Computed values

At the r²SCAN level, Sr2InOsO6 [P21/c] shows an energy above hull of 0.0 meV/atom, a cohesive energy of 5.35 eV/atom, a density of 7.29 g/cm³ and a formation energy with spin-orbit coupling of -2.234 eV/atom.
According to r²SCAN+rVV10, LaCuOS (001)/ScPtSb (100) has a work of separation of 1.44 J/m², a shortest distance across of 2.37 Å and an interface dipole of -0.12 eV.
According to LDA, AlB2-type vanadium diboride (uniaxially strained by +1.5% along [0001]) has a lowest optical phonon at the zone centre (negative if imaginary) of 486.3 cm⁻¹.
According to r²SCAN+rVV10, Rb2YPuS4 [P2/m] has an energy above hull of 2 meV/atom, a cohesive energy of 4.82 eV/atom, a density of 4.74 g/cm³ and a formation energy with spin-orbit coupling of -2.057 eV/atom.
At the r²SCAN level, the (001) Ni29Al5P5 surface [P4mm] (different surface termination) shows a surface energy of 1.59 J/m².
According to r²SCAN+U, Mn3TeO8 [P1] has an elastic constant (C11) of 258 GPa, an elastic constant (C12) of 125 GPa, an elastic constant (C13) of 140 GPa, an elastic constant (C22) of 377 GPa, an elastic constant (C23) of 121 GPa and an elastic constant (C33) of 280 GPa.
According to r²SCAN, ZnV2O4 [Cm] has a mean field temperature of 300 K.
According to r²SCAN, Sr2Mg3Al [R-3m] has a states at the Fermi level of 0.67 per eV per atom.
According to r²SCAN, LaScS3 [Pnma] has a mean electron effective mass of 0.54 electron masses.
According to r²SCAN, HgCd3S2Te2 [P3m1] (on the lattice of HgZn3S2Te2) has a lowest optical phonon at the zone centre (negative if imaginary) of -31.31 cm⁻¹.
At the r²SCAN+U level, the (110) Rb2Mn3O4 surface [C2/c] (outermost layer Rb, subsurface O) shows an empty surface states below conduction bottom of 0.33 eV and a tensile surface stress averaged over directions of 0.5 N/m.
According to r²SCAN, Hf2MnRu [P4/mmm] has a field gradient Vzz (Hf) of -0.92 ×10²¹ V/m², a field gradient's asymmetry (Hf) of 0.00, a quadrupole coupling size (Hf) of 75.3 MHz, a highest NQR line (Hf) of 16.1 MHz, a field gradient Vzz (Mn) of -0.20 ×10²¹ V/m² and a field gradient's asymmetry (Mn) of 0.00.
According to MACE-MPA-0 (machine-learned potential), Li2MgCdAs2 [P-4m2] has a lowest optical phonon at the zone centre (negative if imaginary) of 75.30 cm⁻¹.
At the r²SCAN level, ScTiPt2 [Pmma] shows a mean Bader charge (Sc) of 1.61 e, a mean Bader charge (Ti) of 1.53 e and a mean Bader charge (Pt) of -1.57 e.
At the r²SCAN level, a neutral O-site vacancy (VO) in Sr13Al6Si8O [C2/m] (O-rich regime) shows a unrelaxed formation energy of 6.61 eV.
According to r²SCAN+rVV10, RbK2Br3 [Immm] has an energy above hull of 5 meV/atom, a cohesive energy of 3.16 eV/atom and a density of 3.04 g/cm³.
At the r²SCANh level, rhombohedral BiFeO3 [R3c] shows a volume of 12.4 Å³ per atom. In the lab, BiFeO3 (R3c) shows a volume of 12.48 Å³/atom (diffraction).
According to r²SCAN+rVV10, Nb2MoSe6 [C2/m] has a resistivity times mean free path along worst axis of 121 ×10⁻¹⁶ Ω m².
At the PBEsol+DMFT level, Li-site Mg (MgLi) in LiRuO3 [R-3c] (1-in-8 replacement) shows a largest lasting moment of a d shell in the paramagnet of 0.915 μB and a largest instantaneous moment of a d shell of 1.889 μB.
At the r²SCAN+rVV10 with HSE06 band edges level, a H interstitial (H_{i}) in GeNb2Te4 [P21/c] shows a transition level above valence band (+1/0) of 0.04 eV and a transition level below conduction band (+1/0) of 0.20 eV.
According to r²SCAN with HSE06 band edges, Mo on GaP(110) (remark: this method failed a lab check: a barrier's change between two contacts on one III–V crystal; this method failed a lab check: a barrier's change between two nitrides or other such compounds on Si or Ge) has an electron barrier of 0.95 eV and a hole barrier of 1.28 eV. In experiments on Mo on GaP, the Schottky barrier for electrons is 1.13 eV (300 K, n-type, highest reported value).
According to TASK, Cu2S3 [Fdd2] has a calculated excess of the least direct gap over the band gap in TASK of 0.34 eV.
At the r²SCAN+rVV10 level, SnGe2I6 [C2/m] shows an energy above hull of 7 meV/atom, a cohesive energy of 2.63 eV/atom, a density of 5.04 g/cm³ and a formation energy with spin-orbit coupling of -0.358 eV/atom.
According to r²SCAN, Ti9ZnIn2 [P4/mmm] has a formation energy of -0.16 eV per atom.
At the r²SCAN+rVV10 level, KTlIn2Cl4 [P2/m] shows a formation energy of -1.32 eV per atom.
According to r²SCAN+rVV10, K2InCl4F [P4/mmm] has a field gradient Vzz (F) of 11.9 ×10²¹ V/m² and a field gradient's asymmetry (F) of 0.00.
At the HSE06 level, the (001) Y4Si2O7S3 surface [I41/amd] (outermost layer a half layer of S, subsurface 4 O, from the bulk band edges) shows a surface electron affinity of 3.11 eV.
According to revTPSS, barium zinc oxysulfide [Cmcm] has a volume of 19.4 Å³ per atom. As measured, it has a volume of 19.47 Å³/atom (240 K, diffraction).
According to r²SCAN, a Mg–vacancy defect pair (MgAl–VAl) in wurtzite aluminium nitride (remark: Mg_Al–v_Al(-4) may not be converged; Mg_Al–v_Al can rearrange into a lower defect) has a transition level above valence band (-3/-4) of 2.88 eV.
At the r²SCAN+rVV10 shifted to the HSE06 gap level, CsNiThSe3 [P-1] shows a refractive index at 589 nm (at 39° from a) of 1.92, a refractive index at 589 nm (at 33° from b) of 2.29 and a refractive index at 589 nm (at 52° from a) of 2.70.
At the rev-vdW-DF2 level, elemental chlorine [Cmce] shows a density of 2.28 g/cm³ and an energy above competing phases of -205 meV/atom. Experimentally, it has a density of 2.03 g/cm³ (solid, solid state).
At the PBEsol level, a neutral Ge antisite on the vanadium site (Ge_{V}) in V6WGe [Pm-3] (32-site supercell, all Δμ = 0 relative to the elemental phases) shows a formation energy of 0.44 eV.